- Zr₀.₈₇₅Mn₀.₁₂₅O₂ (P2₁/c, #14), chemically disordered alloy: r2SCAN meta-GGA volume 11.5 A^3/atom
- Zr2TiPd3 (Cmmm): r2SCAN meta-GGA volume 17.7 A^3/atom
- BaSi2PN5 (P212121): r²SCAN+rVV10 volume 12.1 A^3/atom
- Hg₄BeSe₅ (I4̄, #82): DFT (PBEsol) volume 25.8 A^3/atom
- RhNiCo₂ (I4̄m2, #119): r2SCAN meta-GGA volume 11.7 A^3/atom
- magnesium molybdate (MgMoO₄) (P1̄, #2): HSE06 hybrid DFT volume 10.9 A^3/atom [measured: MgMoO4 (C2/m): volume 13.23 Å³/atom (293 K, diffraction)]
- ZnLiPd₄Ca₄ (C2/m, #12): DFT (PBEsol) volume 20.8 A^3/atom
- lithium hexafluorotantalate (LiTaF₆) (Fm3̄m, #225): r²SCAN+D3(BJ)-ATM volume 14.8 A^3/atom
- BaPdAs (P-6m2): DFT-LDA volume 24.7 A^3/atom
- AuNa₅BrCl₃ (Cm, #8): r2SCAN meta-GGA volume 23.6 A^3/atom
- Li₂KSbS₄ (I4̄2m, #121): r2SCAN meta-GGA volume 24.0 A^3/atom
- Al4P2AsSb (R3m): DFT (PBEsol) volume 23.1 A^3/atom
- TlCrP2O7 (P21/c): r²SCAN+U volume 13.3 A^3/atom [measured: volume 13.25 Å³/atom (diffraction)]
- CsLi2ScBr6 (R-3): r²SCAN+D3(BJ) volume 33.5 A^3/atom
- InBaSiH (P3m1, #156): r2SCAN meta-GGA volume 23.4 A^3/atom
- BaCu2Te2 (Pnma): r²SCANh volume 26.0 A^3/atom